compound & method & unit cell volume [Å³] \\
\hline
CuCl (γ, zinc blende, F-43m, 8 atoms per cell, 298 K) & experiment & 159.2 \\
C7H5Br2NO2 (P-1, Z = 2, 293 K, diffraction) & experiment & 420 \\
V2Co3O8 (Cmce, Z = 4, diffraction) & experiment & 575.7 \\
PdBiSe (P213, 12 atoms per cell) & experiment & 266.1 \\
NdOs4As12 (filled skutterudite, Im-3, 34 atoms per cell) & experiment & 622.5 \\
Cu2C2N4H3SCl (C2/c, 104 atoms per cell, 296 K, diffraction) & experiment & 1387 \\
Mn3Ti3O (Fe3W3C type (eta-carbide), Fd-3m, Z = 16) & experiment & 1368 \\
Na4Si23 (Pm-3n, Z = 2, diffraction) & experiment & 1058 \\
RbScBP2HO9 (P-1, 30 atoms per cell, 293 K, diffraction) & experiment & 370.6 \\
HfH16C6S2N2Cl6 (P21/c, 66 atoms per cell, 295 K, diffraction) & experiment & 935 \\
LaBrO (P4/nmm, 6 atoms per cell, diffraction) & experiment & 126.4 \\
EuRe2 (MgZn2 type (C14), P63/mmc, 12 atoms per cell) & experiment & 213.9 \\
Nb3Sn (A15, Pm-3n, Z = 2, 1.7 um layers in multifilamentary Cu-Sn composite wire) & experiment & 147.2 \\
Pt2Y (Fd-3m, Z = 8) & experiment & 434.8 \\
LiZr2(PO4)3 (α, Nasicon type, R-3c, hexagonal axes, 108 atoms per cell, 423 K, neutron powder diffraction) & experiment & 1504 \\
NpSn3 (AuCu3 type, Pm-3m, 4 atoms per cell) & experiment & 99.06 \\
Na2B3SbO8 (P21/c, 56 atoms per cell, 293 K, diffraction) & experiment & 616 \\
NiSe (millerite type, R3m, hexagonal axes, 18 atoms per cell, below room temperature, hexagonal cell, X-ray diffraction) & experiment & 290.5 \\
EuB6 (Pm-3m, Z = 1, polycrystal) & experiment & 73.24 \\
Ba2CaMoO6 (Fm-3m, 40 atoms per cell) & experiment & 587.6 \\
BaAgAs (P63/mmc, 6 atoms per cell, powder XRD) & experiment & 163.9 \\
Lu(SiOs)2 (I4/mmm, Z = 2) & experiment & 162.5 \\
KVF3 (Pm-3m, 5 atoms per cell) & experiment & 68.92 \\
Na5AuSe12 (P21, 36 atoms per cell, diffraction) & experiment & 950.5 \\